crystal	space group	system	functional	remark	result	experiment
FeCoAl12	Amm2	-	r2SCAN	-	density 3.55 g/cm^3	-
Mg$_2$ZnSeS$_2$	Cmc2$_1$	-	r2SCAN	-	density 3.13 g/cm^3; energy relative to competing phases 36 meV per atom; E$_{coh}$ 3.59 eV/atom	-
a-Si$_{0.58}$Zn$_{0.27}$La$_{0.15}$O$_x$	-	-	r2SCAN+rVV10	a learned potential made the glass	density 3.77 g/cm^3	-
VMn$_2$Cd	Cmmm	-	r2SCAN	doubtful	density 7.084 g/cm^3; avg. NN distance r$_{NN}$ 2.695 Å; mean interatomic distance between cadmium and its 14 nearest neighbouring atoms 3.004 Å	-
Sr$_2$CaAu$_4$Zn$_3$	P-4m2	-	r2SCAN	-	density 8.60 g/cm^3	-
LuMoO$_4$	P-1	without spin polarization	r2SCAN+rVV10	-	density 7.56 g/cm^3; E$_{coh}$ 6.54 eV/atom	-
a-Ge–Si–Te (38 at.% Ge, 27 at.% Si and 35 at.% Te)	-	-	r2SCAN+rVV10	a learned potential made the glass	density 4.70 g/cm^3	-
Hf$_2$ZrTiWC$_5$	P6$_3$mc	-	r2SCAN	-	density 10.59 g/cm^3; E$_{coh}$ 7.74 eV/atom; electronic density of states at the Fermi level N(E$_F$) 0.11 per eV per atom	-
Zn$_2$TiGeN$_4$	I-4	-	r2SCAN	-	density 5.44 g/cm^3; energy relative to competing phases 26 meV per atom	-
CuMg2AlTe4	I-42m	-	r2SCAN+rVV10	-	density 4.48 g/cm^3; energy relative to competing phases 26 meV per atom; E$_{coh}$ 3.38 eV/atom	-
Ti$_5$CdB$_8$	P-6m2	-	r2SCAN	-	density 5.18 g/cm^3; energy relative to competing phases 17 meV per atom; E$_{coh}$ 6.24 eV/atom; electronic density of states at the Fermi level N(E$_F$) 0.17 per eV per atom	-
wurtzite-stannite copper cadmium germanium sulfide	Pmn2$_1$	-	r2SCAN+D4	-	density 4.68 g/cm^3; energy relative to competing phases -3 meV per atom	density 4.6067 g/cm³ (orthorhombic, X-ray density)
HoAsSe	Pnma	-	r2SCAN+rVV10	-	density 8.15 g/cm^3; energy relative to competing phases -72 meV per atom; electronic density of states at the Fermi level N(E$_F$) 0.01 per eV per atom	-
Sn$_2$TaSe$_4$Te$_2$	P3m1	-	r2SCAN+D3(BJ)	-	density 6.830 g/cm^3; avg. NN distance r$_{NN}$ 2.723 Å; unit cell dimension a 3.793 Å; c-axis length 19.31 Å; mean bond length between the Sn site and its 6 nearest neighbours 2.752 Å	-
amorphous aluminum lanthanum silicon oxynitride (Al$_{0.62}$La$_{0.26}$Si$_{0.12}$O$_{1.193}$N$_{0.244}$)	-	-	r2SCAN+rVV10	a learned potential made the glass	density 4.145 g/cm^3; tensile modulus 112.674 GPa; average cation coordination 4.980; average bond distance 2.063 Å; formation energy E$_f$ -2.998 eV/atom	-
Co$_2$Ge$_3$Te$_3$	R-3	-	r2SCAN+rVV10	-	density 7.27 g/cm^3; energy relative to competing phases 17 meV per atom; E$_{coh}$ 3.86 eV/atom	-
SbI$_2$Cl	P2$_1$	-	r2SCAN+rVV10	-	density 4.43 g/cm^3; energy relative to competing phases 54 meV per atom; E$_{coh}$ 2.31 eV/atom	-
Fe$_3$(PO$_4$)(OH)$_6$·3H$_2$O	C2/m	-	r2SCAN+U+rVV10	-	density 2.75 g/cm^3; energy relative to competing phases 37 meV per atom	-
thortveitite-type scandium disilicate	-	-	PBEsol	-	density 3.387 g/cm^3; avg. NN distance r$_{NN}$ 1.715 Å; unit cell dimension a 6.487 Å; unit-cell edge length b 8.502 Å; c-axis length 4.702 Å; ∠(a, c) of the conventional cell 102.6 °	density 3.3 g/cm³ (thortveitite), a = 6.505, b = 8.501, c = 4.68 Å (295 K, powder X-ray diffraction, on the paper's own axes)
a-AlLaO$_x$ (Al:La = 68:32)	-	-	r2SCAN+rVV10	a learned potential made the glass	density 4.370 g/cm^3; tensile modulus 94.615 GPa; average cation coordination 5.138; average bond distance 2.103 Å; formation energy E$_f$ -3.392 eV/atom	-
Mg2HgSe3	Cmc21	-	r2SCAN	-	density 4.93 g/cm^3; energy relative to competing phases 13 meV per atom; E$_{coh}$ 2.97 eV/atom	-
a-Hf$_{0.59}$Ta$_{0.31}$Sc$_{0.1}$O$_x$	-	-	r2SCAN+rVV10	a learned potential made the glass	density 8.521 g/cm^3; tensile modulus 132.341 GPa; average cation coordination 6.227; average bond distance 2.074 Å; formation energy E$_f$ -3.499 eV/atom	-
MoTc$_2$Ge	P4$_2$/mmc	-	r2SCAN	-	density 10.45 g/cm^3; energy relative to competing phases 103 meV per atom; E$_{coh}$ 5.51 eV/atom; electronic density of states at the Fermi level N(E$_F$) 0.91 per eV per atom	-
a-TiYO$_x$ (Ti:Y = 88:12)	-	-	r2SCAN+rVV10	a learned potential made the glass	density 4.13 g/cm^3	-
Li$_4$Ge$_4$AsP$_3$	R3m	-	r2SCAN	-	density 3.494 g/cm^3; avg. NN distance r$_{NN}$ 2.516 Å; unit cell dimension a 7.235 Å; c-axis length 15.29 Å; mean interatomic distance between phosphorus and its 6 nearest neighbouring atoms 2.568 Å; mean interatomic distance between arsenic and its 6 nearest neighbouring atoms 2.617 Å	-
Dy$_6$SbO$_{12}$	R-3	-	r2SCAN	-	density 8.32 g/cm^3; energy relative to competing phases 18 meV per atom	-
NbW3	P4/mmm	-	r2SCAN	-	density 16.34 g/cm^3; avg. NN distance r$_{NN}$ 2.770 Å; unit cell dimension a 4.527 Å; c-axis length 3.195 Å; shortest interatomic distance involving W 2.770 Å	-
a-HfZrTaO$_x$ (Hf:Zr:Ta = 79:14:7)	-	-	r2SCAN+rVV10	a learned potential made the glass	density 8.911 g/cm^3; tensile modulus 148.403 GPa; average cation coordination 6.503; average bond distance 2.108 Å; formation energy E$_f$ -3.666 eV/atom	-
YAlWO$_5$	Pbam	-	r2SCAN	-	density 6.94 g/cm^3; E$_{coh}$ 6.77 eV/atom	-
WNb	P4$_2$/mmc	-	r2SCAN	-	density 13.41 g/cm^3; avg. NN distance r$_{NN}$ 2.641 Å; unit cell dimension a 5.138 Å; c-axis length 5.192 Å; mean bond length between the Nb site and its 14 nearest neighbours 2.999 Å	-
IrAl$_3$	P6$_3$/mmc	-	r2SCAN	-	density 7.43 g/cm^3; energy relative to competing phases -16 meV per atom; E$_{coh}$ 5.22 eV/atom; electronic density of states at the Fermi level N(E$_F$) 0.22 per eV per atom	-
AuAlTe$_2$	I-42d	-	r2SCAN	-	density 6.627 g/cm^3; avg. NN distance r$_{NN}$ 2.668 Å; unit cell dimension a 6.264 Å; c-axis length 12.24 Å; mean bond length between the Au site and its 4 nearest neighbours 2.742 Å	-